## ScPS4 in P-1, at 300 K
r2SCAN+rVV10 results
a-axis κph within one 100 nm crystallite: 3.8 W/(m·K)
b-axis lattice thermal conductivity of a single 100 nm grain: 2.6 W/(m·K)
grain-interior phonon thermal conductivity parallel to c at 100 nm grain size: 0.74 W/(m·K)

## orthorhombic Sr2Si
r2SCAN meta-GGA results
atomic volume: 33.4 A^3/atom
expt.: volume = 33.35 Å³/atom (diffraction)